Computed values

Formula	Space group	System	Functional	Remark	Result	observed
Sc3RhSi3	C2/m	-	HSE06	-	theoretical energy band gap 0.00 eV	-
B4N3Sb	Amm2	-	r2SCAN	-	density ρ 3.902 g/cc; ⟨d_NN⟩ 1.543 Å; unit-cell edge length a 2.640 Å; lattice constant b 7.632 Å; length of lattice vector c 8.746 Å; Sb-site bond length averaged over the 4 nearest neighbours 2.380 Å	-
monoclinic Al11 Ca1 Ru1	C2/m, #12	-	r2SCAN	-	average QTAIM atomic volume of Ca 13.8 Å^3; average QTAIM atomic volume of Ru 35.5 Å^3; average QTAIM atomic volume of Al 15.4 Å^3	-
diamond cubic Pb	-	-	HSE06	-	volume 41.7 A^3/atom	Pb (Fm-3m): volume 30.33 Å³/atom (diffraction)
hexagonal Fe1 Zn15	P-6m2, #187	-	r2SCAN	-	electron occupation of the 3d subshell per iron atom 7.0; Fe 3d-band center vs. E_F (occupied states) -2.53 eV; electron occupation of the 3d subshell per zinc atom 10; Zn 3d-band center vs. E_F (occupied states) -8.06 eV	-
monoclinic Ce2 F12 Rb5	C2/m, #12	-	r2SCAN+U	-	Ce atomic magnetic moment μ(Ce) 0.49 μB	-
rock salt LiBr	Fm-3m, #225	-	HSEsol	-	highest Γ phonon frequency (with NAC) 342 1/cm; zone-centre longitudinal optic mode frequency 342 1/cm	zone-centre LO phonon 325 cm⁻¹ (NaCl type, infrared reflectivity oscillator fit)
trigonal O1 Ti3	P312, #149	-	r2SCAN	-	root-mean-square displacement of Ti along one axis at 0 K 0.040 Å; root-mean-square displacement of O along one axis at 0 K 0.052 Å	-
rhombohedral As1 Au1 Sn2	R-3m, #166	-	r2SCAN	-	perceptual lightness L* 91; CIELAB red-green coordinate a* 0.00; colour coordinate b* -1; CIELAB chroma C* 1	-
tetragonal Ag1 Ir1 Zn2	I-4m2, #119	-	PBEsol	-	lowest optical phonon frequency at Γ (imaginary shown as negative) 103.9 1/cm	-
AgSc5S8	F-43m	-	r2SCAN	-	density ρ 3.17 g/cc; energy above the lowest-energy combination of other phases 31 meV/atom; cohesive energy (E_coh) 5.28 eV per atom	-
Sc4Ni2PdAg	R-3m	-	r2SCAN	-	volume 17.3 A^3/atom	-
monoclinic La2 Mg1 O6 Ti1	C2/m, #12	-	r2SCAN	-	lowest optical phonon frequency at Γ (imaginary shown as negative) 83.73 1/cm; one-third of the trace of the high-frequency dielectric tensor 4.851; mean long-wavelength refractive index 2.202	-
tetragonal ordered AlSb₀.₅As₀.₅	I-42d, #122	Sb_Al	r2SCAN+rVV10 with HSE06 band edges	-	luminescence band width at 300 K for capture of a hole by the defect with charge 0 0.23 eV	-
rutile VO2	P42/mnm	+3% shear strain between [001] and [100]	PBEsol	-	magnetic moment 0.33 μB per atom	-
GaSb(110) [F-43m]/InGaSb₂(112) [P-4m2] [zincblende (110)] heterojunction, lattice match 2	-	-	r2SCAN+rVV10 with HSE06 band edges	not checked against measurements	valence band offset ΔE_v (positive if lower in InGaSb₂) -0.08 eV; conduction band offset ΔE_c (positive if lower in InGaSb₂) 0.42 eV	-
monoclinic Ce1 K1 O12 P4	P2₁, #4	-	r2SCAN+U	-	ΔE_f -2.76 eV per atom	-
triclinic Ba1 Co1 O6 Rh1	P1, #1	-	r2SCAN+U shifted to the HSE06 gap	-	refractive index n (λ → ∞) 2.83; high-frequency dielectric constant ε_∞ 8.03; 589 nm refractive index 3.08; long-wavelength birefringence 0.530; birefringence Δn at 589 nm 0.948; direct-transition absorption onset at α = 1 × 10⁴ cm⁻¹ 1.49 eV	-
orthorhombic F6 Hg3 O2 Pu1	Cmmm, #65	-	r2SCAN+rVV10	-	conduction-band effective mass along c 5.0 m0; b-axis electron effective mass 24 m0; electron effective mass along a 35 m0	-
trigonal Bi2 Cl9 Cs3	P-3m1, #164	-	r2SCAN and r2SCAN+rVV10	-	high-frequency dielectric constant ε_∞ 3.31; ionic dielectric constant ε_ion 5.25; refractive index 1.82; birefringence Δn 0.001; sub-bandgap reflectance 0.085; electronic polarizability α_e 48.0 Å³ per formula unit	-
orthorhombic ordered BaTe₀.₅S₀.₅	Pmmn, #59	-	r2SCAN+rVV10	-	first-order pressure coefficient of the electronic gap -52.1 meV/GPa; theoretical volumetric deformation potential of the energy gap 1.98 eV; theoretical volume deformation potential of the minimum direct band gap 1.98 eV; bulk modulus 38.0 GPa	-
hexagonal B1 Ni4 Sc1	P6/mmm, #191	-	r2SCAN	-	electronic density of states at the Fermi level N(E_F) 0.42 per eV per atom	-
Ba₅(AsO₄)₃Cl apatite	-	-	r2SCAN	-	electron occupation of the 5p subshell per barium atom 5.9; band center ε_5p − E_VBM of occupied Ba states -9.97 eV; electron occupation of the 4s subshell per arsenic atom 0.5; band center ε_4s − E_VBM of occupied As states -7.13 eV; electron occupation of the 4p subshell per arsenic atom 1.2; band center ε_4p − E_VBM of occupied As states -3.79 eV	-
Nb3V3Sn2	Pmm2	-	r2SCAN	-	net spin magnetisation including spin-orbit coupling 0.08 μB per formula unit	-